DFT results

crystal & symmetry & system & measured & functional & result \\
\hline
tetragonal elemental chlorine & #87 & - & - & DFT (LDA) & lowest q = 0 optical phonon frequency ν$_{opt}$ (minus sign if imaginary) -28.35 cm^-1 \\
tetragonal hafnium(IV) silicate & #141 & -2% uniaxial strain along [110] & unstrained HfSiO4 (I41/amd): thermal conductivity 11 W/(m K) (polycrystal, 295 K), thermal conductivity 13.3 W/(m K) (polycrystal, 97.6% dense, 303 K, laser flash and hot disk) & DFT (r2SCAN) & lowest q = 0 optical phonon frequency ν$_{opt}$ (minus sign if imaginary) 138.9 cm^-1; Tr(κ$_L$)/3 at 300 K 20.53 W m⁻¹ K⁻¹; lattice thermal conductivity κ$_⊥$ (normal to c) at 300 K 20.09 W m⁻¹ K⁻¹; c-axis phonon thermal conductivity κ$_{ph}$ at T = 300 K 21.40 W m⁻¹ K⁻¹; mean κ$_{lat}$ of the monoisotopic crystal at T = 300 K 20.66 W m⁻¹ K⁻¹ \\
CaMg2P2 & P-3m1 & - & - & DFT (PBEsol) & elastic stiffness c13 30.51 GPa; elastic stiffness c33 99.11 GPa; elastic stiffness c44 48.76 GPa; Voigt-Reuss-Hill Poisson ratio ν$_{VRH}$ 0.209; aggregate compressional wave velocity V$_P$ 7.072 km s⁻¹; isotropic aggregate V$_S$ 4.290 km s⁻¹ \\
tetragonal Mg$_2$SiSe$_4$ & #82 & - & - & r²SCAN+rVV10 & mass per unit volume 3.70 g cm⁻³; decomposition energy (negative if stable) 72 meV atom⁻¹; cohesive energy E$_c$ 3.76 eV/atom \\
cubic InNb$_6$Mg & #200 & - & - & DFT (r2SCAN) & mass per unit volume 7.81 g cm⁻³; decomposition energy (negative if stable) 148 meV atom⁻¹; cohesive energy E$_c$ 5.24 eV/atom; Fermi-level density of states 1.32 per eV per atom \\
Ce2Cu5Zn2 & R-3m & - & - & DFT (r2SCAN) & g(E$_F$) 0.76 per eV per atom \\
cubic GaVF$_3$ & #221 & -2% biaxial strain in the (001) plane & - & PBEsol+U & maximum atom-resolved spin moment 2.706 μ_B \\
tetragonal In$_2$Ba$_3$O$_6$ & #139 & -2% biaxial strain in the (110) plane & - & DFT (r2SCAN) & lowest q = 0 optical phonon frequency ν$_{opt}$ (minus sign if imaginary) 58.67 cm^-1; average electronic part of the relative permittivity 4.271; zero-frequency electronic refractive index (directional average) 2.067 \\